First-principles data

tetragonal ScHfRu2 in P4/mmm
functional: DFT-r2SCAN
bulk elastic modulus: 180 GPa

CaInGaBi in Pmmm
functional: r²SCAN+rVV10
bulk elastic modulus: 44 GPa

orthorhombic Ga2AlAs3 in Cmc2_1
functional: DFT-PBEsol
bulk elastic modulus: 70 GPa

TiCuGeSi in P4/nmm
functional: DFT-r2SCAN
bulk elastic modulus: 132 GPa

hexagonal Zr5FeBi3 in P-62m
functional: DFT-r2SCAN
bulk elastic modulus: 106 GPa

monoclinic ordered AgAlSe0.5S1.5 in C2
functional: r²SCAN+rVV10
bulk elastic modulus: 69 GPa

Li12O4ICl3 in Im-3m
functional: DFT-r2SCAN
bulk elastic modulus: 54 GPa

hexagonal CrB2 in P6_3/mmc
functional: DFT-r2SCAN
bulk elastic modulus: 285 GPa
expt.: CrB2 (P6/mmm): bulk modulus = 230 GPa (powder, high-pressure X-ray diffraction)

hexagonal Y6In2Al in P-62m
functional: DFT-r2SCAN
bulk elastic modulus: 54 GPa

monoclinic Sr2Ni2Ge2N in C2/m
functional: DFT-r2SCAN
bulk elastic modulus: 62 GPa

Ti2NbGe6 in C222
functional: DFT-PBEsol
bulk elastic modulus: 139 GPa

KTl3Co8S8 in P4/mmm
functional: DFT-r2SCAN
bulk elastic modulus: 53 GPa